First-principles data

SrAgGa2Si (strontium silver gallium silicide) (Imm2, #44) by r²SCAN -> bulk modulus B 66 GPa
NiCo2MnTe6 (nickel cobalt manganese telluride) (R3, #146) by r²SCAN -> shortest Co–Te distance 2.58 angstrom, shortest Ni–Te distance 2.58 angstrom, shortest Mn–Te distance 2.72 angstrom
FePt4CuGa2 intermetallic (P4/mmm, #123) by r²SCAN+SOC -> anisotropy constant K 3.52 MJ/m³, magneto-crystalline anisotropy energy E_MCA 2.5 meV per magnetic atom, anisotropy field B_a 24 T, magnetic hardness parameter 5.81, theoretical maximum energy product 26 kJ/m³, spin-only magnetisation 0.36 T
CuAu2GeTe4 (I-4) by r²SCAN+rVV10 -> EFG asymmetry (Te) 0.31
MnFeTi2O6 (R3), (10-14) surface by r²SCAN (remark: may be polar) -> surface energy σ 1.48 J/m^2
CaRh2O6 (calcium rhodium oxide) (P-31m, #162) by r²SCAN -> ΔE to next VB (same spin) 0.08 eV
Sr3Sn2O7 (strontium tin oxide) (Cmcm, #63), (001) surface plane, a half-occupied layer of O termination above Sr3Sn2O3, from the bulk band edges by HSE -> surface EA 3.33 eV
Sm2Si2O7 (P-1) by r²SCAN -> hole effective mass at 23° from the a axis 9.8 m_0, effective hole mass at 20 degrees from the direction perpendicular to the a–c plane 15 m_0, m_h* at 13° from [10−1] 20 m_0
ZrGeO4 (I41/a) by HSEsol -> average volume per atom 10.2 Å³/atom; vs observed: volume = 10.41 Å³/atom (diffraction)
chalcopyrite CdSb2Si, In substituting for Cd, in the growth that favours it most by r²SCAN+rVV10 with HSE06 band edges -> formation energy E_f of the defect with charge +1 for a Fermi level at the top of the valence band 0.01 eV, formation energy E_f of the defect with charge 0 for a Fermi level at the top of the valence band 0.94 eV, formation energy E_f of the defect with charge -1 for a Fermi level at the top of the valence band 2.25 eV
Y4As2PSe (P2/m) by r²SCAN -> plasma energy ħω_p 3.95 eV, v_F,rms 8.31 ×10⁵ m/s, product of resistivity and mean free path 26.4 ×10⁻¹⁶ Ω m², minimum plasma energy ħω_p 3.90 eV, ħω_p (max) 4.00 eV, resistivity × MFP along the best axis 26.0 ×10⁻¹⁶ Ω m²
BrLiSrTe (R-3m, #166) by r²SCAN+rVV10 -> electron band mass 0.54 m_0
TiPtAl (P-62m) by r²SCAN -> width of the hyperbolic region 0.23 eV, average interband ε₂ between 800 and 2500 nm 32
Pb5S3Se2 (I4/mmm, #139) by r²SCAN+rVV10 -> average volume per atom 27.3 Å³/atom
C11b PdZr2 by r²SCAN -> average volume per atom 20.0 Å³/atom; vs observed: volume = 19.87 Å³/atom (diffraction)
NbO (niobium monoxide) (Pm-3m, #221), +0.5% uniaxial strain along [111] by HSE -> DOS within ~0.2 eV of E_F 0.232 states/eV per atom, strain energy E_s 0.332 meV atom⁻¹, uniaxial stress (tension positive) 1.782 GPa
Ba3Ge4Si2 (C2/m, #12) by r²SCAN -> unscreened free-electron (Drude) plasma energy 2.53 eV, smallest principal value of unscreened ħω_p 1.95 eV, lowest bulk plasmon energy 11.57 eV, fraction of incident sunlight absorbed by an opaque specimen 60 %, visible light transmittance of a 10 nm film 31 %, width of the hyperbolic region 0.00 eV
CSi8Sn (R3m, #160) by MACE-MPA-0 (machine-learned potential) -> formation energy from the elements 0.25 eV per atom
GeLi4N6SnSr3 (Cm, #8) by LDA -> formation energy from the elements -0.95 eV per atom
Ta4W5Mo4 intermetallic (C2/m, #12) by r²SCAN -> electron occupation of the 5d subshell per tantalum atom 4.0, tantalum 5d band centre (filled states only, Fermi level at zero) -2.23 eV, electron occupation of the 5d subshell per tungsten atom 4.9, tungsten 5d band centre (filled states only, Fermi level at zero) -2.65 eV, electron occupation of the 4d subshell per molybdenum atom 5.3, molybdenum 4d band centre (filled states only, Fermi level at zero) -2.49 eV
Se5Sn3Te (R3, #146) by r²SCAN+D3(BJ) -> density ρ 5.910 g/cm3, mean nearest-neighbour distance 2.732 angstrom, a-axis lattice constant 6.713 angstrom, c-axis length 18.97 angstrom, Sn-site bond length averaged over the 6 nearest neighbours 2.753 angstrom
AsFeO6V (P42nm, #102) by r²SCAN+U -> average on-site force constant of Fe 252 N/m, average on-site force constant of V 347 N/m, average on-site force constant of As 475 N/m, average on-site force constant of O 250 N/m
Cs2MoF5 (cesium molybdenum fluoride) (P4/mmm, #123), -0.75% biaxial strain in the (001) plane by GGA-PBEsol (remark: not the ground state) -> average volume per atom 22.1 Å³/atom
orthorhombic AsCa3N, As vacancy, in the growth that favours it most by r²SCAN with HSE06 band edges (remark: further charges may be stable) -> formation energy E_f of the defect with charge +3 for a Fermi level at the top of the valence band -1.09 eV, formation energy E_f of the defect with charge +2 for a Fermi level at the top of the valence band -1.10 eV, formation energy E_f of the defect with charge +1 for a Fermi level at the top of the valence band -0.61 eV, formation energy E_f of the defect with charge 0 for a Fermi level at the top of the valence band 1.09 eV
Ca4ScPd5 intermetallic (P4/mmm, #123) by r²SCAN -> 450 nm reflectance 44 %, 550 nm reflectance 62 %, 633 nm reflectance 72 %, 650 nm reflectance 72 %
Ca9F14O2 (P-3, #147) by HSE -> calculated VBM–CBM gap 6.19 eV
KLiZnSe2 (potassium lithium zinc selenide) (I-4m2, #119) by r²SCAN -> ab-plane effective electron mass 0.22 m_0, electron effective mass m_e* along the c direction 0.26 m_0
wurtzite-derived Mg2SbN3 (Cmc21), Li on Mg's site by r²SCAN with HSE06 band edges (remark: further charges may be stable) -> E_ZPL (electron capture, initial charge 0) 1.68 eV, d_FC (electron capture, initial charge state 0) 0.61 eV, avg. phonon energy (e⁻ capture at q = 0) 57 meV, HR factor S, lower limit (e⁻ capture, charge state 0) 10.6, classical electron capture barrier for charge state 0 0.47 eV, emission maximum assuming radiative electron capture by a center of charge 0 1.07 eV
ThPSe (P4/nmm), (102) surface, ending in ThP over 2 Se by r²SCAN -> isotropic part of the surface stress tensor (positive for tension) -0.7 N/m
NaCa3Dy2Ru6Si6 (P4mm) by r²SCAN -> density ρ 5.71 g/cm3, decomposition energy (negative if stable) 17 meV atom⁻¹, DOS at the Fermi level 0.41 per eV per atom
TbPd2Ga intermetallic (Pnma, #62) by r²SCAN -> unscreened free-electron (Drude) plasma energy 3.50 eV, smallest principal value of unscreened ħω_p 2.94 eV, lowest bulk plasmon energy 12.68 eV, plasmonic quality factor −ε_1/ε_2 at 633 nm 0.11, fraction of incident sunlight absorbed by an opaque specimen 43 %, visible light transmittance of a 10 nm film 28 %
Rb4BeSb2 (R-3m) by r²SCAN+rVV10 -> formation energy from the elements -0.47 eV per atom